Measured properties

Experiments find that ScTe (NiAs type, P63/mmc, Z = 2) has a cell volume of 99.1 Å³.
Experiment gives Li5ReN4 (Pmmn, Z = 2, 293 K, powder X-ray diffraction) a cell volume of 218.4 Å³.